1. ZnInGaO4 [R3m]: r²SCAN lattice thermal conductivity in its best direction at 300 K by the Boltzmann equation in r2SCAN 25.31 W/(m K)
2. ZnBe3Te4 [P-43m]: r2SCAN+rVV10 lattice thermal conductivity in its best direction at 300 K by the Boltzmann equation in r2SCAN 26.14 W/(m K)
3. CdIn2Se4 [I-42m]: r2SCAN+rVV10 lattice thermal conductivity in its best direction at 300 K by the Boltzmann equation in r2SCAN 4.83 W/(m K)
4. BeAlB [F-43m], temperature: 300: r²SCAN (remark: without scattering by electrons) lattice thermal conductivity in its best direction at 300 K by the Boltzmann equation in r2SCAN 28.91 W/(m K), mean lattice thermal conductivity with one isotope of each element at 300 K by the Boltzmann equation in r2SCAN 29.35 W/(m K), lattice thermal conductivity along a at 300 K by the Boltzmann equation in r2SCAN 28.91 W/(m K), lattice thermal conductivity along b at 300 K by the Boltzmann equation in r2SCAN 28.91 W/(m K), lattice thermal conductivity along c at 300 K by the Boltzmann equation in r2SCAN 28.91 W/(m K)
5. RbAuO2 [Pmmm], temperature: 300: r²SCAN lattice thermal conductivity in its best direction at 300 K by the Boltzmann equation in r2SCAN 28.22 W/(m K), mean lattice thermal conductivity with one isotope of each element at 300 K by the Boltzmann equation in r2SCAN 10.99 W/(m K), share of the heat-carrying phonons' scattering that is by four-phonon collisions at 300 K by the Boltzmann equation in r2SCAN 17.6 %, free path beyond which half of the heat is carried at 300 K by the Boltzmann equation in r2SCAN 17.2 nm, lattice thermal conductivity along a at 300 K by the Boltzmann equation in r2SCAN 1.87 W/(m K), lattice thermal conductivity along b at 300 K by the Boltzmann equation in r2SCAN 2.77 W/(m K)
6. Hg2ZnS3 [Cmc2_1]: r²SCAN lattice thermal conductivity in its best direction at 300 K by the Boltzmann equation in r2SCAN 0.99 W/(m K)
7. Ruddlesden-Popper Ba2ZrO4: r2SCAN+rVV10 lattice thermal conductivity in its best direction at 300 K by the Boltzmann equation in r2SCAN 4.39 W/(m K)
8. Li2W4O8I3Br7 [P-1], temperature: 300: r2SCAN+rVV10 lattice thermal conductivity in its best direction at 300 K by the Boltzmann equation in r2SCAN 4.04 W/(m K), mean lattice thermal conductivity with one isotope of each element at 300 K by the Boltzmann equation in r2SCAN 2.27 W/(m K), share of the heat-carrying phonons' scattering that is by four-phonon collisions at 300 K by the Boltzmann equation in r2SCAN 19.0 %, free path beyond which half of the heat is carried at 300 K by the Boltzmann equation in r2SCAN 5.8 nm
9. Mg2ZnO3 [Immm], temperature: 300: r²SCAN lattice thermal conductivity in its best direction at 300 K by the Boltzmann equation in r2SCAN 19.74 W/(m K), mean lattice thermal conductivity with one isotope of each element at 300 K by the Boltzmann equation in r2SCAN 17.77 W/(m K), share of the heat-carrying phonons' scattering that is by four-phonon collisions at 300 K by the Boltzmann equation in r2SCAN 10.4 %, free path beyond which half of the heat is carried at 300 K by the Boltzmann equation in r2SCAN 228.5 nm, lattice thermal conductivity along a at 300 K by the Boltzmann equation in r2SCAN 19.74 W/(m K), lattice thermal conductivity along b at 300 K by the Boltzmann equation in r2SCAN 16.49 W/(m K)
10. ordered Ga0.25Al0.75N [Cm]: r²SCAN lattice thermal conductivity in its best direction at 300 K by the Boltzmann equation in r2SCAN 173.15 W/(m K), rise in the lattice thermal conductivity in r2SCAN at 300 K with one isotope of each element 3.8 %
11. LaIr4Ge3P9 [R3], temperature: 300: r²SCAN lattice thermal conductivity in its best direction at 300 K by the Boltzmann equation in r2SCAN 18.55 W/(m K), mean lattice thermal conductivity with one isotope of each element at 300 K by the Boltzmann equation in r2SCAN 17.63 W/(m K), share of the heat-carrying phonons' scattering that is by four-phonon collisions at 300 K by the Boltzmann equation in r2SCAN 3.9 %, free path beyond which half of the heat is carried at 300 K by the Boltzmann equation in r2SCAN 200.8 nm, lattice thermal conductivity along a at 300 K by the Boltzmann equation in r2SCAN 16.83 W/(m K), lattice thermal conductivity along b at 300 K by the Boltzmann equation in r2SCAN 16.83 W/(m K)
12. In4Se3 [Pnnm], temperature: 300: r²SCAN lattice thermal conductivity in its best direction at 300 K by the Boltzmann equation in r2SCAN 1.07 W/(m K), mean lattice thermal conductivity with one isotope of each element at 300 K by the Boltzmann equation in r2SCAN 0.73 W/(m K), share of the heat-carrying phonons' scattering that is by four-phonon collisions at 300 K by the Boltzmann equation in r2SCAN 17.3 %, free path beyond which half of the heat is carried at 300 K by the Boltzmann equation in r2SCAN 23.6 nm, lattice thermal conductivity along a at 300 K by the Boltzmann equation in r2SCAN 0.41 W/(m K), lattice thermal conductivity along b at 300 K by the Boltzmann equation in r2SCAN 0.70 W/(m K) [expt.: thermal conductivity 0.84 W/(m K) (polycrystal, 323 K, less the electrons' part, laser flash)]
13. ordered Ga0.25Al0.75As [P6_3mc]: r²SCAN lattice thermal conductivity in its best direction at 300 K by the Boltzmann equation in r2SCAN 42.61 W/(m K)
14. MgGa2GeN4 [Pc]: r²SCAN lattice thermal conductivity in its best direction at 300 K by the Boltzmann equation in r2SCAN 97.74 W/(m K)
15. ordered Hg0.2Cd0.8S [R3m]: r²SCAN lattice thermal conductivity in its best direction at 300 K by the Boltzmann equation in r2SCAN 3.24 W/(m K)
16. MgCd4Se5 [I-4]: r2SCAN+rVV10 lattice thermal conductivity in its best direction at 300 K by the Boltzmann equation in r2SCAN 4.50 W/(m K)
17. CaTi(BO3)2 [R-3], temperature: 300: r²SCAN lattice thermal conductivity in its best direction at 300 K by the Boltzmann equation in r2SCAN 10.15 W/(m K), mean lattice thermal conductivity with one isotope of each element at 300 K by the Boltzmann equation in r2SCAN 9.02 W/(m K), share of the heat-carrying phonons' scattering that is by four-phonon collisions at 300 K by the Boltzmann equation in r2SCAN 4.8 %, free path beyond which half of the heat is carried at 300 K by the Boltzmann equation in r2SCAN 22.8 nm, lattice thermal conductivity along a at 300 K by the Boltzmann equation in r2SCAN 10.15 W/(m K), lattice thermal conductivity along b at 300 K by the Boltzmann equation in r2SCAN 10.15 W/(m K)
18. MgTiN2 [P2/c], temperature: 300: r²SCAN lattice thermal conductivity in its best direction at 300 K by the Boltzmann equation in r2SCAN 7.56 W/(m K), mean lattice thermal conductivity with one isotope of each element at 300 K by the Boltzmann equation in r2SCAN 6.35 W/(m K), share of the heat-carrying phonons' scattering that is by four-phonon collisions at 300 K by the Boltzmann equation in r2SCAN 22.9 %, free path beyond which half of the heat is carried at 300 K by the Boltzmann equation in r2SCAN 3.5 nm, lattice thermal conductivity along a at 300 K by the Boltzmann equation in r2SCAN 4.69 W/(m K), lattice thermal conductivity along b at 300 K by the Boltzmann equation in r2SCAN 7.03 W/(m K)